## fcc Pd(100)/olivine-type Ca2GeO4(100) interface, coincidence cell 2
r2SCAN+rVV10 with HSE06 band edges results
remark: this method failed a lab check: a barrier's change between two metals on one substrate
Schottky barrier height for electrons: 2.43 eV
Schottky barrier height for holes: 3.02 eV

## zirconium platinum antimonide Zr2Pt9Sb (space group #123)
r2SCAN results
electronic density of states at the Fermi level N(EF): 0.30 per eV per atom

## CeAc(BO3)2 (space group #15)
HSE06 results
calculated smallest direct gap: 4.27 eV

## Y3Ru2Rh intermetallic (space group #65)
r2SCAN results
spectral extent of optical hyperbolicity: 0.00 eV
mean imaginary part of the interband dielectric function from 800 to 2500 nm: 19

## K4Cu4SeS3 (space group #44), biaxially strained by +2.4% in the (010) plane
PBEsol results
lowest optical-branch frequency at the BZ center (negative for an imaginary mode): 57.58 1/cm

## rocksalt KF, T = 300 K
r2SCAN results
third-order force as a percentage of the second-order force for classical thermal displacements: 29
percent of heat-carrying phonon scattering due to four-phonon processes: 26
percentage of lattice thermal conductivity from wave-like tunnelling: 2

## HfSn2PtS8 (space group C2/m)
BEEF-vdW results
GH: 25.71 GPa
VRH-averaged elastic modulus E: 63.53 GPa
νH: 0.235
longitudinal acoustic velocity (polycrystalline average): 3.812 km/s
transverse acoustic velocity vT in polycrystalline form: 2.243 km/s

## ZrIn2Ga intermetallic (space group #139), neutral Zr antisite on the In site (Zr_In), 36 atoms/cell
r2SCAN results
mean outward displacement of first-shell atoms from the defect site: -0.015 Å
displacement d_max of the most displaced host atom: 0.087 Å

## Fe3Al intermetallic (space group #225)
HSE06 results
remark: doubtful: the run may have ended in a false, metastable or unconverged electronic or spin state
lowest optical-branch frequency at the BZ center (negative for an imaginary mode): 175.2 1/cm

## CaTaO2N (space group #26), n-type carriers
r2SCAN with spin–orbit coupling results
highest power factor normalised by the relaxation time at 300 K: 16 ×10¹⁰ W/(m K² s)
highest power factor normalised by the relaxation time at 600 K: 42 ×10¹⁰ W/(m K² s)
highest power factor normalised by the relaxation time at 900 K: 67 ×10¹⁰ W/(m K² s)

## Ca2SiGeO6 (space group Fm-3m)
LDA results
remark: doubtful: the cell and its end members may not have kept one structure
CaSiO3–CaGeO3 mixing energy (Pm-3m endmembers as reference): 1.517 meV/atom

## MnCu7Al4 intermetallic (space group #2)
r2SCAN results
ρλ along the worst axis: 20.5 ×10⁻¹⁶ Ω m²

## titanium tantalum carbide Ti7TaC4 (space group #160)
PBEsol results
lowest optical-branch frequency at the BZ center (negative for an imaginary mode): 161.4 1/cm

## AgGaSi2As2P2 (space group C2), (101) surface
r2SCAN results
remark: may be polar
surface energy γ: 0.71 J m-2

## zirconium tantalum selenide Zr3TaSe8 (space group #166)
r2SCAN+rVV10 results
formation enthalpy: -1.38 eV per atom

## InAlP (In fraction 0.5625)–AlAs heterointerface on In0.5625Al0.4375P(001)
HSE06 with spin–orbit coupling results
ΔEv (first layer relative to the second layer): -0.183 eV
calculated band gap of the first layer: 2.185 eV
calculated band gap of the second layer: 1.939 eV

## RbH2I3O9 (space group #1), Rb vacancy (V_Rb), Wyck. 1a, frac. coords. 0 0 0
r2SCAN with HSE06 band edges results
remark: further charges may be stable
no-phonon line energy for electron trapping by the defect in charge state 0: 3.79 eV
structural relaxation energy after a defect of charge 0 captures an electron: 1.66 eV
⟨ħω⟩ (e⁻ capture, initial q = 0): 86 meV
classical barrier for nonradiative electron capture in the 0 charge state: 0.69 eV
PL peak position for radiative electron capture by the 0 charge state: 2.13 eV
free-to-bound emission linewidth at 300 K (electron capture in charge state 0): 0.92 eV

## amorphous La39Hf32Al29 oxide
r2SCAN+rVV10 results
remark: a learned potential made the glass
harmonic lattice specific heat CV at 500 K: 0.407 kJ/(kg K)
harmonic lattice specific heat CV at 600 K: 0.420 kJ/(kg K)

## HfZrB4 (space group Immm)
r2SCAN results
real permittivity ε′ at 633 nm: 2.9
imaginary dielectric function ε2(633 nm): 22

## niobium antimonide Nb5Sb4 (space group #87), (310) surface plane, outermost layer Sb (out of NbSb), subsurface Nb, Sb, Nb (out of NbSb) and Nb
r2SCAN results
shift of the outer Sb atoms toward the vacuum, relative to the slab midplane: 0.30 Å

## strontium lanthanum selenide SrLa2Se4 (space group #62)
r2SCAN+rVV10 results
energy above the convex hull: 55 meV/atom
crystal binding energy relative to isolated atoms: 5.36 eV per atom
density: 5.45 g/cm3

## barium cadmium phosphide Ba2CdP2 (space group #36)
r2SCAN results
density: 4.844 g/cm3
⟨dNN⟩: 2.886 Å
a: 4.496 Å
b: 17.10 Å
c lattice constant: 8.010 Å
average Cd-site bond length (4 nearest neighbors): 2.762 Å
experiment: a = 4.473 Å (single crystal, 200 K, single-crystal X-ray diffraction, on the paper's own axes)

## CoFe intermetallic (space group #221), (110) surface plane, t_film = 5.9 Å
HSE06 results
calculated bandgap: 0.00 eV
experiment: bulk CoFe (phase not stated): band gap 0 eV (metallic, no gap)

## CsRb2LiO2 (space group Pnnm)
r2SCAN+rVV10 results
electron effective mass mn* (density of states): 0.39 m0
300 K effective density of conduction-band states NC: 6.2e+18 per cm³
energy distance from the lowest conduction band to the next: 1.01 eV
mh: 5.1 m0
valence-band density-of-states effective mass: 10 m0
effective density of states for holes at T = 300 K: 8.1e+20 per cm³